Computed values

DFT-PBEsol run on FeRh4ZnIn2 in P4/mmm finished: total magnetic moment per atom = 0.55 μB/atom
r²SCAN+U run on NiAl5O9 in Cc finished: ΔHf = -2.97 eV/atom
r²SCAN+rVV10 run on perovskite CaFeO3(100) slab in Pnma, 10.5 Å film finished: near-Fermi-level density of states (DOS, window half-width ≈ 0.2 eV) = 0.093 states/eV per atom, spin polarisation near the Fermi level = 89.98 %, maximum site-projected spin moment = 3.304 Bohr magnetons
DFT (r2SCAN) run on ZrRh4Si2 in Pnma finished: mean Bader basin volume V_Bader of Zr = 12.5 Å^3, mean Bader basin volume V_Bader of Rh = 16.7 Å^3, mean Bader basin volume V_Bader of Si = 10.1 Å^3
r²SCAN+rVV10 run on In3Sb in P63/mmc finished: absorptive part of the interband relative permittivity at 3 eV = 9.4, absorptive part of the interband relative permittivity at 5 eV = 1.6
r²SCAN+U run on Sr4Fe3RuO12 in P4/mmm finished: log-log slope of magnetic moment versus volume = 0.23, bulk modulus of elasticity = 165 GPa
hybrid DFT (HSE06) run on chalcopyrite CuInSe2, +3.6% shear strain between [001] and [100] finished: computed direct band gap = 0.701 eV; vs measured: unstrained CuInSe2 (chalcopyrite, I-42d): band gap 1.0 eV (298 K)
HSE06 + spin-orbit coupling run on ZnS0.25Se0.5Te0.25/Hg0.3125Zn0.375Mg0.3125S0.6875Se0.3125 heterostructure, (001) orientation, at the in-plane lattice constant of GaAs finished: conduction band lineup (Hg0.3125Zn0.375Mg0.3125S0.6875Se0.3125 measured from ZnS0.25Se0.5Te0.25) = -0.658 eV, valence band lineup (ZnS0.25Se0.5Te0.25 measured from Hg0.3125Zn0.375Mg0.3125S0.6875Se0.3125) = 0.722 eV, computed bandgap of ZnS0.25Se0.5Te0.25 = 1.961 eV, computed bandgap of Hg0.3125Zn0.375Mg0.3125S0.6875Se0.3125 = 2.025 eV
DFT (r2SCAN) run on Nb4AlC3 MAX phase finished: SC gap = 0.049 meV, London penetration depth λL = 76 nm, coherence length in the superconducting state = 1300 nm, electronic heat capacity coefficient renormalised by electron-phonon coupling = 7.2 mJ/(K² mol of formula units), total density of states at EF (spin up + spin down) = 0.28 per eV per atom, plasma frequency ωp = 3.1 eV
optPBE-vdW run on Ba3IrO6 in C2/m (remark: not the ground state) finished: volume = 17.3 Å³/atom
DFT (r2SCAN) run on CsPb in I4_1/acd, V_Pb (q = 0) defect, Pb-rich finished: unrelaxed formation energy E_f = 1.63 eV, ΔM_tot = 2 Bohr magnetons
CHGNet 0.3.0 (machine-learned potential) run on VS in Pnma, -0.5% biaxial strain in the (001) plane finished: volume = 13.5 Å³/atom; vs measured: unstrained VS (Pnma): volume 14.11 Å³/atom (diffraction)
SevenNet-l3i5 (machine-learned potential) run on Ba2SiSe5 in Cm finished: K0 = 23 GPa
DFT (r2SCAN) run on Ba4Te2I3 in Immm finished: ρ_calc = 4.58 g/cc, energy relative to competing phases = 9 meV atom⁻¹, cohesive energy Ec = 3.82 eV/atom, electronic density of states at the Fermi level N(EF) = 0.34 per eV per atom
DFT (LDA) run on V3Mo5 in P4/mmm, Ti substituting for V (site 2 of 2), 8.33% Ti finished: near-Fermi-level density of states (DOS, window half-width ≈ 0.4 eV) = 0.675 states/eV per atom
r²SCAN+rVV10 run on UO2Br in Cmcm (remark: without LO-TO splitting) finished: top zone-centre optical mode = 599 cm^-1
HSE06 with r²SCAN's spin-orbit shift run on ZrSe2/HfSeS van der Waals heterostructure finished: computed bandgap of HfSeS = 1.411 eV, computed bandgap of ZrSe2 = 1.075 eV
r²SCAN+rVV10 run on WTe4O5F20 in P-1 finished: K0 = 15 GPa
DFT (r2SCAN) run on Ce3MnGaS7 in P6_3, at 300 K finished: third-order force as a percentage of the second-order force for classical thermal displacements = 18, percentage contribution of four-phonon processes to the scattering of heat-carrying phonons = 5, tunnelling contribution as a percentage of thermal conductivity = 13
DFT (r2SCAN) run on MnFe2Ni(110) slab in P4mm, 3.4 Å film finished: total magnetic moment per atom = 2.69 μB/atom
r²SCAN+rVV10 run on Pt2B (0001) on top of ferroelectric orthorhombic HfO2 (210) finished: d_min (film–substrate) = 2.05 angstrom, interface dipole Δ = 0.67 eV
DFT-PBEsol run on V2SiAs in P-6m2 finished: K0 = 168 GPa
r²SCAN-L run on In15HgP8As8 in P1 finished: computed maximum gap around the Fermi energy = 0.285 eV, computed energy of the lowest unoccupied state relative to the highest occupied state = 0.000 eV
DFT (r2SCAN) run on Cu3MnSe4 in I-42m finished: vibrational free energy F_vib at T = 50 K = 26 meV atom⁻¹, vibrational free energy F_vib at T = 100 K = 20 meV atom⁻¹, vibrational free energy F_vib at T = 200 K = -4 meV atom⁻¹, vibrational free energy F_vib at T = 298 K = -40 meV atom⁻¹, vibrational free energy F_vib at T = 600 K = -191 meV atom⁻¹, vibrational free energy F_vib at T = 1000 K = -452 meV atom⁻¹
DFT (r2SCAN) run on Ba8PtAu3 in C222 finished: modulus of elasticity in shear = 7.6 GPa, Young's modulus = 19.5 GPa, negative ratio of transverse to axial strain = 0.28, ρ_calc = 5.33 g/cc, bulk modulus of elasticity = 14.3 GPa, universal anisotropy = 0.15
DFT (r2SCAN) run on LiHg2 in I4/mmm finished: ρ_calc = 11.09 g/cc, energy relative to competing phases = -18 meV atom⁻¹, cohesive energy Ec = 1.11 eV/atom, electronic density of states at the Fermi level N(EF) = 0.22 per eV per atom
LDA+U run on AlVO4 in F-43m finished: K0 = 99 GPa
DFT (r2SCAN) run on Rh4Ir5 in I4/mmm finished: ΔHf = -0.02 eV/atom
DFT (r2SCAN) run on Cs2Zr9Ru12Al5Sb2 in P3m1 finished: ρ_calc = 6.84 g/cc, energy relative to competing phases = 117 meV atom⁻¹, cohesive energy Ec = 5.67 eV/atom, electronic density of states at the Fermi level N(EF) = 0.44 per eV per atom
DFT (r2SCAN) run on CaMg3In2 in C2/m finished: principal EFG component Vzz at the Ca site = 0.62 ×10²¹ V/m², (Vxx − Vyy)/Vzz at the Ca site = 0.21, magnitude of CQ(Ca) = 0.608 MHz, highest-frequency Ca NQR line = 0.130 MHz
DFT (r2SCAN) run on La3GaO in P4/mmm, H_i (q = 0) defect, 25-atom cell finished: near-Fermi-level density of states (DOS, window half-width ≈ 0.4 eV) = 0.794 states/eV per atom
r²SCAN+rVV10 run on GeAsSe in C2/m finished: per-axis rms displacement of Ge atoms from equilibrium at 0 K = 0.043 angstrom, per-axis rms displacement of As atoms from equilibrium at 0 K = 0.044 angstrom, per-axis rms displacement of Se atoms from equilibrium at 0 K = 0.048 angstrom